compound & space group & theory & result & observed \\
\hline
As4BeGe2Zn & I-42m, no. 121 & DFT-HSE06 & computed direct band gap 0.72 eV; computed E_g (with SOC) 0.35 eV; mass per unit volume 5.11 g/cm3; energy above the convex hull of competing phases 17 meV/atom & - \\
Cu2MgS4Si & Pmn2_1, no. 31 & DFT-r2SCAN & computed direct band gap 2.22 eV & optical gap = 3.2 eV (at an unstated temperature, by diffuse reflectance) \\